Simulation summary

rhombohedral Rb$_{2}$CaMnBr$_{6}$ [R$\bar{3}$] was studied in HSE06, where its sizes of the largest moments within atomic spheres (Mn) equals 4.56 μB.
Within r²SCAN, trigonal Al$_{2}$NP [P3m1] (at 1.5 GPa) is found to have a lowest optical phonon at the zone centre (negative if imaginary) of 70.38 cm⁻¹.
monoclinic BeNiO$_{3}$ [C2/m] was studied in r2SCAN+rVV10, where its volume equals 8.0 Å³/atom.
Within PET-MAD-S 1.6 (machine-learned potential), tetragonal Ti$_{5}$Mo$_{3}$ [P4/mmm] is found to have a formation energy of -0.09 eV/atom.
Within r²SCAN, La2In2Sn [C2/m] is found to have an interband ε2 (0.5 eV) of 45, an interband ε2 (0.75 eV) of 40, an interband ε2 (1 eV) of 33, an interband ε2 (1.25 eV) of 31, an interband ε2 (1.5 eV) of 23 and an interband ε2 (2 eV) of 18.
Within rMS-RPBEl, an isolated sheet of rhombohedral ScSiSe$_{3}$ [R$\bar{3}$] (4 layers) is found to have a surface electron affinity of 4.64 eV.
P-type carriers in monoclinic Ag$_{3}$Rh(PO$_{4}$)$_{2}$ [C2/m] was studied in r2SCAN + SOC, where its highest power factor over relaxation time (300 K) equals 10 ×10¹⁰ W/(m K² s), its highest power factor over relaxation time (600 K) equals 22 ×10¹⁰ W/(m K² s) and its highest power factor over relaxation time (900 K) equals 26 ×10¹⁰ W/(m K² s).
Within G₀W₀@r2SCAN, Pr2Sn2O7 [Fd-3m] (remark: 4f levels left out) is found to have a computed band gap by G0W0 of 4.99 eV.
Within r2SCAN+rVV10 with HSE06 band edges, the interface between Na (110) and KBr (001) is found to have an electron barrier of 0.95 eV.
α′-NaV$_{2}$O$_{5}$ was studied in r2SCAN+U, where its largest spin moment within a sphere equals 0.39 μB and its best other order less best altermagnet equals -122 meV per magnetic atom.
Within GGA-PBEsol, monoclinic Ca$_{3}$La$_{3}$AlGa$_{2}$Si$_{3}$ [C2] is found to have a density of states within about 0.4 eV of the Fermi level of 0.578 states/eV per atom.
Within r2SCAN+rVV10, rhombohedral As$_{8}$Se$_{3}$ [R$\bar{3}$m] is found to have an interband ε2 (3 eV) of 28 and an interband ε2 (5 eV) of 7.3.
Within r2SCAN+U shifted to the HSE06 gap, triclinic K$_{2}$UBrCl$_{6}$ [P1] is found to have a computed onset above band gap of 0.05 eV, a direct absorption at 589 nm of 2.6 per μm and an efficiency of an ideal solar cell 0.5 μm thick by direct absorption of 21.0 %.
Within r2SCAN+rVV10, triclinic C$_{10}$H$_{11}$NO$_{3}$S [P$\bar{1}$] is found to have an energy above hull of 227 meV/atom, a cohesive energy of 4.82 eV/atom and a density of 1.55 g/cm³.
Within GGA-PBEsol, Er3GaO [Pm-3m] is found to have a net magnetic moment of 1.44 μB/atom.
Within r2SCAN+rVV10, monoclinic CsHg$_{3}$Cl$_{7}$ [C2/m] is found to have an energy above hull of 22 meV/atom, a cohesive energy of 2.24 eV/atom, a density of 5.36 g/cm³ and a formation energy with spin-orbit coupling of -1.123 eV/atom.
Yb2NiRuO6 [C2/m] was studied in r2SCAN+U, where its magnetisation equals 0.21 T and its spin polarisation at Fermi level equals -100 %.
tetragonal CaPd$_{2}$In$_{7}$ [I4/mmm] was studied in r²SCAN, where its wavelength (dip in reflectance) equals 620 nm and its reflectance (dip in reflectance) equals 70 %.
1T-tin(IV) selenide [P$\bar{3}$m1] (+1.5% biaxial strain in the (10-10) plane, other dimensions held) was studied in rev-vdW-DF2, where its mean electron effective mass equals 0.29 m_e. As measured, unstrained SnSe2 (trigonal, P-3m1) has an electron mass of 2.9 m_e (density-of-states).
trigonal Hf$_{2}$Se$_{3}$Te [P3m1] was studied in rVV10, where its lowest optical phonon at the zone centre (negative if imaginary) equals 20.61 cm⁻¹.
Within r2SCAN+rVV10, Si$_{2}$CN$_{4}$ (100)/AlSb (110) is found to have a work of separation of 0.939 J/m², a shortest distance across of 1.88 Å and an interface dipole of 0.589 eV.
Within r2SCAN+rVV10, orthorhombic Sn$_{2}$(BF$_{4}$)F$_{3}$ [Pnma] is found to have a field gradient Vzz (B) of -0.073 ×10²¹ V/m², a field gradient's asymmetry (B) of 0.38, a quadrupole coupling size (B) of 0.071 MHz and a highest NQR line (B) of 0.037 MHz.
Within B3LYP, $\mathrm{As_{Ta}}$ in cubic KTO (KTaO$_{3}$) [Pm$\bar{3}$m] (25% As) is found to have a computed widest gap near the Fermi level of 3.329 eV and a computed gap between filled and empty levels of 3.329 eV. Experiment gives undoped KTaO3 (Pm-3m) a band gap of 3.55 eV (295 K, spectroscopic ellipsometry).
CaNdAlO4 [Pnma] was studied in r²SCAN, where its bulk modulus equals 125 GPa.
Within rev-vdW-DF2, monoclinic RbOsOBr$_{4}$ [C2/m] (remark: doubtful: the average over energy may be far from the value at the Fermi level itself, and can even change the other way) is found to have a density of states within about 0.2 eV of the Fermi level of 0.965 states/eV per atom.
Within r²SCAN, YIr6Ge3Si [P-6m2] is found to have a shear modulus of 105 GPa, a Young's modulus of 274 GPa, a Poisson ratio of 0.31, a density of 14.6 g/cm³, a hydrostatic bulk modulus of 241 GPa and a universal anisotropy index of 0.01.
BaUS3 [Pnma] was studied in r2SCAN+rVV10, where its mean Bader charge (Ba) equals 1.52 e, its mean Bader charge (U) equals 2.12 e and its mean Bader charge (S) equals -1.22 e.
Within r²SCAN, monoclinic Ba$_{2}$CrO$_{5}$ [C2/m] is found to have a r2SCAN gap without the coupling of 1.33 eV.
Within r2SCAN + SOC, electrons as charge carriers in rhombohedral LaBiO$_{3}$ [R3c] is found to have a Seebeck coefficient at 900 K (doping 1e+18 per cm³) of -772 μV/K, a Seebeck coefficient at 900 K (doping 1e+19 per cm³) of -573 μV/K, a Seebeck coefficient at 900 K (doping 1e+20 per cm³) of -375 μV/K and a Seebeck coefficient at 900 K (doping 1e+21 per cm³) of -176 μV/K.
Within r²SCAN, monoclinic K$_{2}$SnSe$_{3}$ [P2$_{1}$/c] is found to have a depth of the self-trapped hole's level of 1.00 eV and a hole self-trapping energy of 0.22 eV.
Within HSE06 + SOC, p-type carriers in monoclinic Sr$_{5}$CaO$_{6}$ [C2/m] is found to have a Seebeck coefficient at 600 K (doping 1e+18 per cm³) of 808 μV/K, a Seebeck coefficient at 600 K (doping 1e+19 per cm³) of 609 μV/K, a Seebeck coefficient at 600 K (doping 1e+20 per cm³) of 413 μV/K and a Seebeck coefficient at 600 K (doping 1e+21 per cm³) of 227 μV/K.
cubic Co$_{2}$HfGe [Fm$\bar{3}$m] was studied in r²SCAN, where its wavelength (dip in reflectance) equals 440 nm and its reflectance (dip in reflectance) equals 43 %.